First-principles data

At the HSE06 + SOC level, holes in Sc3InS6 (space group R3) shows a Seebeck coefficient at 600 K (doping 1e+18 per cm³) of 642 μV/K, a Seebeck coefficient at 600 K (doping 1e+19 per cm³) of 445 μV/K, a Seebeck coefficient at 600 K (doping 1e+20 per cm³) of 264 μV/K and a Seebeck coefficient at 600 K (doping 1e+21 per cm³) of 129 μV/K.
According to DFT-r2SCAN, the 99Ru Mössbauer spectrum of Nb6NiRu (space group Pm-3) has an isomer shift against Ru metal (Ru) of 0.20 mm/s and a quadrupole coupling (Ru) of 0.00 mm/s.
According to DFT-HSE06, vanadium incorporated on the Hf sublattice in tetragonal HfO₂ (25% V-doped) has a calculated widest gap near the Fermi level of 2.663 eV, a calculated gap between filled and empty levels of 2.663 eV, a net spin moment of the cell of 1 μB and a largest spin moment on one atom of 0.815 μB. In the lab, undoped HfO2 (amorphous) shows a band gap of 5.7 eV (electron energy loss spectroscopy).
At the DFT-r2SCAN level, CaPd₆Zn₅ (space group Cmmm) shows a colour CIELAB (L*) of 79, a colour CIELAB (a*) of 4, a colour CIELAB (b*) of 9 and a colour CIELAB (C*) of 9.
According to DFT-r2SCAN, Mo₃Si on top of Si(111), with Pt segregation has an interface energy of 0.52 J/m².
According to DFT-r2SCAN, MgRhF₆ (space group P312) has a vibrational free energy (50 K) of 58 meV/atom, a vibrational free energy (100 K) of 56 meV/atom, a vibrational free energy (200 K) of 46 meV/atom, a vibrational free energy (298 K) of 28 meV/atom, a vibrational free energy (600 K) of -65 meV/atom and a vibrational free energy (1000 K) of -246 meV/atom.
At the DFT-r2SCAN level, Co₄ZnAl₃ (space group P4/mmm) (at the lattice parameters of Co₄ZnGa₃) shows a mean distance to the nearest neighbour of 2.444 Å and a mean distance from the Al site to its 8 nearest neighbours of 2.453 Å.
According to r²SCAN+rVV10, Cs₃Rb₂TlCl₆ (space group C2/m) has a calculated band gap of 4.43 eV.
According to vdW-DF3-opt2, diamond-cubic Ge has an isotropic shear modulus of 46.4 GPa, an isotropic Young's modulus of 111 GPa, an isotropic Poisson's ratio of 0.201, an elastic constant C11 of 107 GPa, an elastic constant C12 of 39.5 GPa and an elastic constant C13 of 39.5 GPa. In experiments on it, the shear modulus is 54.6 GPa, the Young's modulus is 138 GPa, the Poisson's ratio is 0.207 (isotropic average of measured elastic constants), the C11 is 129 GPa (single crystal, 300 K) and the C12 is 48 GPa (diamond).
According to DFT-PBEsol, Ta₃Si₄ (space group I4/mmm) has an elastic constant C33 of 397.1 GPa, an elastic constant C44 of 153.6 GPa, a Poisson's ratio (Hill average) of 0.222, a longitudinal speed of sound in a polycrystal of 5.981 km/s, a transverse speed of sound in a polycrystal of 3.577 km/s and an elastic Debye temperature of 478.0 K.
According to DFT-r2SCAN, IrCu2Zn (space group P4/mmm) has a reflectance (450 nm) of 54 %, a reflectance (550 nm) of 58 %, a reflectance (633 nm) of 61 % and a reflectance (650 nm) of 60 %.
At the DFT-r2SCAN level, KSrF₃ (space group Pnma) shows an energy of formation of -3.65 eV/atom.
At the HSE06 with independent particles level, TiSnO₄ (space group Cmmm) shows a Abbe number on HSE06's bands of 25.1, an electronic permittivity by independent particles on HSE06's bands of 4.43 and an absorption coefficient at 193 nm on HSE06's bands of 54.15 per μm.
At the DFT-r2SCAN level, La₂Al₃Ge (space group R-3m) shows a calculated band gap of 0.00 eV.
At the PET-OMat-S (machine-learned potential) level, CaPb₂TeO₆ (space group C2/m) shows a lowest optical phonon at the zone centre (negative if imaginary) of 15.10 cm⁻¹.
According to DFT-HSE06, Ga₃AlAs₃Sb (space group R3m) has a volume of 24.4 Å³/atom.